* orthorhombic TlCuZrTe2Se in Cmcm: hybrid DFT (HSE06) calculated direct gap E_g^dir 0.41 eV, calculated fundamental gap including spin–orbit effects 0.30 eV, calculated minimum vertical band gap in the presence of SOC 0.30 eV
* monoclinic Ag2CdSiTe2Se2 in C2: hybrid DFT (HSE06) calculated direct gap E_g^dir 1.33 eV, calculated fundamental gap including spin–orbit effects 1.17 eV, calculated minimum vertical band gap in the presence of SOC 1.17 eV
* cubic cuprous hexafluorophosphate in Fm-3m: hybrid DFT (HSE06) calculated direct gap E_g^dir 3.48 eV, calculated fundamental gap including spin–orbit effects 3.45 eV
* GeSbSe in Pnna: HSE06+D3 calculated direct gap E_g^dir 1.55 eV, ρ 5.46 g cm⁻³, formation energy ΔE_cp relative to the most competing phases 54 meV atom⁻¹
* orthorhombic B2SO6 in Ibam: DFT (r2SCAN) calculated direct gap E_g^dir 7.41 eV
* triclinic Cu2U3O8(CO3)2(OH)2·4H2O in P-1: hybrid DFT (HSE06) calculated direct gap E_g^dir 3.92 eV, calculated fundamental gap including spin–orbit effects 3.75 eV
* RbHB2P2O9 in P21/c: hybrid DFT (HSE06) calculated direct gap E_g^dir 7.78 eV, calculated fundamental gap including spin–orbit effects 7.78 eV
* orthorhombic perovskite neodymium scandium oxide: r2SCAN+U (remark: 4f levels left out) calculated direct gap E_g^dir 4.92 eV; vs observed: NdScO3 (Pnma): band gap 5.52 eV (film, ellipsometry)
* tetragonal AgCuHgSiTe4 in I-4: hybrid DFT (HSE06) calculated direct gap E_g^dir 1.09 eV
* monoclinic YAuGeTe3 in P21/m: hybrid DFT (HSE06) calculated direct gap E_g^dir 1.04 eV, calculated fundamental gap including spin–orbit effects 0.74 eV, calculated minimum vertical band gap in the presence of SOC 0.83 eV
* hexagonal TmCuO2 in P63/mmc: hybrid DFT (HSE06) (remark: 4f levels left out) calculated direct gap E_g^dir 4.11 eV, calculated fundamental gap including spin–orbit effects 3.96 eV
* r-boron monosulfide in R-3m: hybrid DFT (HSE06) calculated direct gap E_g^dir 4.27 eV, calculated fundamental gap including spin–orbit effects 2.94 eV; vs observed: optical gap 3.1 eV (rhombohedral (r-BS), powder, absorption onset at 400 nm, p-type, UV-vis absorption)
* orthorhombic SrAmO4 in Pbcm: hybrid DFT (HSE06) calculated direct gap E_g^dir 1.66 eV
* ZnAl4As4Se in R3m: hybrid DFT (HSE06) calculated direct gap E_g^dir 2.48 eV
* orthorhombic RbKAuSb in Ama2: hybrid DFT (HSE06) calculated direct gap E_g^dir 1.65 eV, calculated fundamental gap including spin–orbit effects 1.51 eV, calculated minimum vertical band gap in the presence of SOC 1.58 eV
* stannite-type Cu2ZnSiTe4: r2SCAN+rVV10 calculated direct gap E_g^dir 0.61 eV; vs observed: band gap 1.47 eV (tetragonal)
* rhombohedral NaLiCd2Cl6 in R3: hybrid DFT (HSE06) calculated direct gap E_g^dir 4.49 eV, calculated fundamental gap including spin–orbit effects 4.47 eV
* monoclinic Nb2FeRuAs2 in Pm: hybrid DFT (HSE06) calculated direct gap E_g^dir 1.05 eV, calculated fundamental gap including spin–orbit effects 1.05 eV
* orthorhombic RbHg(OCN)3 in Pnma: hybrid DFT (HSE06) calculated direct gap E_g^dir 4.92 eV, calculated fundamental gap including spin–orbit effects 4.77 eV, calculated minimum vertical band gap in the presence of SOC 4.91 eV
* orthorhombic Rb3Al2Bi3 in Cmcm: r2SCAN+rVV10 calculated direct gap E_g^dir 0.63 eV, calculated fundamental gap including spin–orbit effects 0.51 eV
* monoclinic HgCd2Te3 in Cc: B3LYP calculated direct gap E_g^dir 0.92 eV, ρ 5.99 g cm⁻³, formation energy ΔE_cp relative to the most competing phases 3 meV atom⁻¹
* L-Mg2NF: hybrid DFT (HSE06) calculated direct gap E_g^dir 3.70 eV
* monoclinic K3SmHo2Te6 in C2/m: hybrid DFT (HSE06) (remark: 4f levels left out) calculated direct gap E_g^dir 2.58 eV, calculated fundamental gap including spin–orbit effects 1.60 eV, calculated minimum vertical band gap in the presence of SOC 2.45 eV
* orthorhombic NaAgPdSe2 in Cmc21: hybrid DFT (HSE06) calculated direct gap E_g^dir 1.41 eV, calculated fundamental gap including spin–orbit effects 0.52 eV